r²SCAN+U run on Mg₂Mn(PO₄)₂ (space group P2₁/c), at 600 kelvin finished: median mean free path of heat-carrying phonons = 12 nm, median phonon group velocity (heat-carrying modes) = 3.3 km s⁻¹, thermal-conductivity-weighted median phonon lifetime = 3.2 ps
DFT (r2SCAN) run on SrBi4Si3O13 (space group P63) finished: electron–LO-phonon coupling constant α_e = 5.20, E_b (electron polaron) = 282 meV, average longitudinal optical (LO) phonon energy = 50 meV
DFT (r2SCAN) run on NiGaS₂ (space group I2₁2₁2₁) finished: saturation magnetization = 0.16 T, DOS spin polarization at E_F = -100 %
DFT (r2SCAN) run on In₇AlP₈ (space group Fmm2), Oᵢ[0], 32-atom supercell, referenced to the pure elements finished: formation energy E_f = -2.24 eV
DFT (r2SCAN) run on Ba₄B₂ON₄ (space group Cmce) finished: volume per atom = 19.2 Å³ per atom [experiment: volume = 19.11 Å³/atom (diffraction)]
r²SCAN with spin–orbit coupling run on CaMg2CrN4 (space group Pmn21), electrons finished: peak thermoelectric power factor per relaxation time at 300 K = 19 ×10¹⁰ W/(m K² s), peak thermoelectric power factor per relaxation time at 600 K = 32 ×10¹⁰ W/(m K² s), peak thermoelectric power factor per relaxation time at 900 K = 36 ×10¹⁰ W/(m K² s)
r²SCAN+rVV10 run on Ag2PbAuCl6 (space group P-1) finished: occupation n_4d per Ag atom = 9.9, Ag 4d-band center vs. VBM (occupied states) = -2.14 eV, occupation n_6s per Pb atom = 2.0, Pb 6s-band center vs. VBM (occupied states) = -6.93 eV, occupation n_6p per Pb atom = 1.3, occupation n_5d per Au atom = 9.4
DFT (r2SCAN) run on dicalcium ruthenate (Ca₂RuO₄) (space group Pbca) finished: % change in a per 1% change in cell volume = 0.58, Δb/b (%) per 1% ΔV/V = 0.21, % change in c per 1% change in cell volume = 0.21
DFT (PBEsol) run on Ca3Cd2Cu2As4 (space group P-3m1), -2.25% biaxial strain in the (11-20) plane finished: lowest zone-center optical phonon frequency (negative if imaginary) = 50.41 1/cm
DFT (PBEsol) run on Mg₃HgS₄ (space group P4̄3m) finished: lowest zone-center optical phonon frequency (negative if imaginary) = 54.86 1/cm
TPSSh run on TlNaAg₂Se₂ (space group P3̄m1), in the unit cell of KNaAg₂Se₂ finished: theoretical bandgap energy = 0.49 eV
DFT (r2SCAN) run on BaYO(BO3) (space group P-6m2) finished: net magnetization = 0.00 Bohr magnetons per atom
DFT (r2SCAN) run on AgGa₅Al₆ (space group C2/m) finished: spectral extent of optical hyperbolicity = 0.00 eV, interband ε_2 averaged over 800–2500 nm = 100
r²SCAN+rVV10 run on zinc tin antimonide (ZnSnSb₂) (space group P3m1) finished: ρ_calc = 5.72 g/cm3, formation energy with respect to competing phases = 45 meV per atom, atomization energy per atom = 2.72 eV per atom, density of states at the Fermi level = 0.10 per eV per atom [experiment: ZnSnSb2 (phase not stated): density = 5.72 g/cm³ (298 K, pycnometry)]
DFT (r2SCAN) run on Ca₂ScCuO₆ (space group Fm3̄m) finished: volume per atom = 11.4 Å³ per atom
r²SCAN+rVV10 run on CdBeTe2 (space group I-42d) finished: Cd RMS displacement per axis at 0 K = 0.046 Å, Be RMS displacement per axis at 0 K = 0.072 Å, Te RMS displacement per axis at 0 K = 0.039 Å
r²SCAN with spin–orbit coupling run on paraelectric tin thiohypodiphosphate, negative charge carriers (e⁻) finished: peak thermoelectric power factor per relaxation time at 300 K = 7.6 ×10¹⁰ W/(m K² s), peak thermoelectric power factor per relaxation time at 600 K = 18 ×10¹⁰ W/(m K² s), peak thermoelectric power factor per relaxation time at 900 K = 28 ×10¹⁰ W/(m K² s)
DFT (PBEsol) run on Mo₂Al(101̄1) surface (space group P3̄m1), d_slab = 11.0 Å finished: E_vac − E_F = 4.00 eV
DFT (PBEsol) run on CsIrTe₂ (space group R3̄m) finished: theoretical minimum direct energy gap = 0.862 eV
HSE06 with spin–orbit coupling run on Rb2GeS3 (space group C2/m), holes finished: peak thermoelectric power factor per relaxation time at 300 K = 8.5 ×10¹⁰ W/(m K² s), peak thermoelectric power factor per relaxation time at 600 K = 13 ×10¹⁰ W/(m K² s), peak thermoelectric power factor per relaxation time at 900 K = 15 ×10¹⁰ W/(m K² s)
DFT (r2SCAN) run on TaNbW₂ (space group F4̄3m) finished: imaginary part of the interband dielectric function at 3 eV = 19, imaginary part of the interband dielectric function at 5 eV = 19
r²SCAN+rVV10 run on Gd₂PdAuSe₅ (space group P2₁/m) (remark: the magnetic order is undecided) finished: net magnetization = 1.55 Bohr magnetons per atom
DFT (r2SCAN) run on Rh₆Al₂B (space group Fm3̄m) finished: DOS near E_F (about ±0.2 eV) = 0.665 states/eV per atom
r²SCAN+rVV10 shifted to the HSE06 gap run on C4H8N4O2 (space group P-1) finished: static index of refraction (electronic only) = 1.73, electronic part of the relative permittivity (ε_el) = 3.00, index of refraction at 589 nm = 1.77, birefringence Δn at long wavelengths = 0.431, Δn at 589 nm = 0.483, Abbe's number = 25